DFT results

According to r²SCAN, Ti2Mn2IrPtAl2 (space group P-4m2) has a net magnetic moment μ of 0.00 μB/atom.

According to HSE, Fe₂O₅Sr₃ (101) (space group Immm, orthorhombic) (outermost layer a half layer of O, subsurface FeO, O and Sr, from the bulk band edges) has a conduction band minimum below the vacuum level of 2.56 eV.

According to r²SCAN, B₅W₄Zr (space group Cmcm, orthorhombic) has a net magnetic moment μ of 0.00 μB/atom.

According to r²SCAN, Cu₃PSSe₃ (space group Cm, monoclinic) has a phonon thermal conductivity κph in the direction where it is highest, from the Boltzmann equation with r2SCAN at 300 K of 3.15 W/(m·K).

At the r²SCAN+U level, ZnNi4O8 (space group R-3m) shows a one-dimensional r.m.s. amplitude of vibration of zinc atoms at 298 K of 0.086 Å, a one-dimensional r.m.s. amplitude of vibration of nickel atoms at 298 K of 0.060 Å and a one-dimensional r.m.s. amplitude of vibration of oxygen atoms at 298 K of 0.070 Å.

At the HSE level, HgP (space group R3̄m, rhombohedral) shows a theoretical minimum direct band gap of 0.87 eV.

At the r²SCAN+rVV10 level, PaS₈Sc₃Tl₃ (space group R3̄m, rhombohedral) shows a Tl-projected mean phonon frequency of 42 cm-1, a Sc-projected mean phonon frequency of 201 cm-1, a Pa-projected mean phonon frequency of 102 cm-1 and a S-projected mean phonon frequency of 218 cm-1.

According to r²SCAN, NaVO2F2 (space group P21) (remark: signs depend on the cell's orientation) has a piezoelectric constant e14 of 0.00 C/m², a piezoelectric constant e16 of 0.00 C/m², a piezoelectric constant e21 of -0.05 C/m², a piezoelectric constant e22 of 2.97 C/m², a piezoelectric constant e23 of 0.37 C/m² and a piezoelectric constant e25 of 0.05 C/m².

At the r²SCAN level, AsNb (space group I4₁md, tetragonal) shows a DOS-weighted average phonon frequency ωav of 205 cm-1, a Debye temperature from the first moment of the phonon density of states of 393 K, a widest gap in the phonon density of states of 0 cm-1, a zero-point energy of 38.1 meV/atom and a gravimetric heat capacity at constant volume (298 K) of 0.273 J g⁻¹ K⁻¹. Experiment gives it a Debye temperature of 450 K (Weyl semimetal phase, single crystal, calorimetric, thermal relaxation calorimetry).

At the DD-RSH-CAM level, Zr at the Lu position in Ba₃Lu₄O₉ (space group R3, rhombohedral) (at (0, 0, 0.3), Wyckoff 3a) (remark: further charges may be stable) shows a (0/+) CTL above the VBM of 5.50 eV and a (0/+) CTL below the CBM of 0.92 eV.

According to r²SCAN, La3Ni2B2N3 (space group I4/mmm) has a volume-normalised absorption cross-section of a small spherical particle in water over 400–700 nm of 15 μm²/μm³ and a volume-normalised absorption cross-section of a small spherical particle in water over 700–1350 nm of 16 μm²/μm³.

At the GGA-PBEsol level, Hf₂PbS₆Sr (space group Imm2, orthorhombic) (remark: doubtful) shows a mean clamped-ion dielectric constant of 10.39 and a long-wavelength index of refraction (isotropic average) of 3.223.